First-principles data

TiCs3Br6 (No. 15) by r2SCAN+U+rVV10 => calculated minimum direct band gap 1.78 eV
NbCu2AgSe4 (No. 111), vanadium atom occupying a Nb lattice site by r2SCAN+rVV10 with HSE06 band edges => E_ZPL (hole capture, initial charge -1) 1.68 eV, reorganization energy for hole capture by the q = -1 defect 0.09 eV, mean phonon energy Eph for capture of a hole by the -1 charge state 27 meV, lower limit on the Huang–Rhys factor for hole capture by a center of charge -1 3.5, classical barrier height Eb for nonradiative h⁺ capture at q = -1 6.69 eV, PL peak position for radiative hole capture by the -1 charge state 1.58 eV
barium orthotitanate (Ba2TiO4) (No. 139) by DFT-r2SCAN => K/μ 1.97, longitudinal wave speed cL 5.64 km/s, S-wave velocity VS 3.11 km/s, average sound velocity 3.46 km/s, Debye temperature 415 K, minimum lattice thermal conductivity κ_min 1.1 W/(m·K)
ScYO2Se (No. 11) by DFT-r2SCAN => root-mean-square displacement of oxygen atoms along a at 298 K 0.091 angstrom, r.m.s. amplitude of vibration of oxygen parallel to the b axis at 298 K 0.072 angstrom, u_rms,∥c(O, 298 K) 0.073 angstrom, root-mean-square displacement of selenium atoms along a at 298 K 0.089 angstrom, r.m.s. amplitude of vibration of selenium parallel to the b axis at 298 K 0.108 angstrom, u_rms,∥c(Se, 298 K) 0.092 angstrom
Ba3Se2S (No. 71) by r2SCAN+rVV10 => elastic modulus c44 16.7 GPa, elastic modulus c55 41.8 GPa, elastic modulus c66 16.8 GPa
Sc8SbO32As7 (No. 121) by DFT-r2SCAN => crystal density 4.48 g/cm3, decomposition energy (negative if stable) 37 meV atom⁻¹, cohesive energy per atom 5.48 eV atom⁻¹
Ag2GeSe2S (Cmc21) by r2SCAN+rVV10 => calculated energy gap 0.47 eV
In2Pt9Co (No. 123) by DFT-r2SCAN => modulus of the Co atomic spin moment with SO coupling 2.37 μB, net spin moment with SOC 3.34 μB per formula unit
InBi3Te6 (No. 160) by HSE06 with spin–orbit coupling => intrinsic thermopower at 300 K -30 μV/K, intrinsic thermopower at 600 K -40 μV/K
AuMnSb2 (No. 6) by DFT-r2SCAN => Mn local moment 4.10 μB
C14H8I2N4 (P21/c) by r2SCAN+rVV10 => electron effective mass along the a axis 2.0 m_0, me*[010] 23 m_0
zinc blende aluminum phosphide (No. 216), +2.4% strain applied along the [111] axis by DFT (LDA) => lowest zone-centre optic mode frequency (negative when imaginary) 427.5 1/cm, relative permittivity εr (electronic contribution, averaged over directions) 8.371, n∞ (orientational average) 2.893, refractive index difference ne − no 0.034 [measured: unstrained AlP (F-43m): electronic permittivity 7.54; unstrained AlP (zincblende, F-43m): refractive index 3 (300 K)]
SrBaNaO6At (No. 216) by DFT-r2SCAN => formation energy -1.91 eV atom⁻¹
IrRu2Nb (100) surface (No. 123), outermost layer NbRu, subsurface RuIr by DFT-r2SCAN => work function 4.83 eV
V4SiTe4S4 (No. 216) by r2SCAN shifted to the HSE06 gap => optical absorption coefficient for vertical transitions at a wavelength of 589 nm 13 per μm, ideal solar cell efficiency for a 0.5 μm thick absorber with direct absorption only 27.9 %
Bi4Ni4Hf3 (No. 121) by DFT-r2SCAN => K/μ 1.80, longitudinal wave speed cL 4.04 km/s, S-wave velocity VS 2.28 km/s, average sound velocity 2.54 km/s, Debye temperature 273 K, minimum lattice thermal conductivity κ_min 0.63 W/(m·K)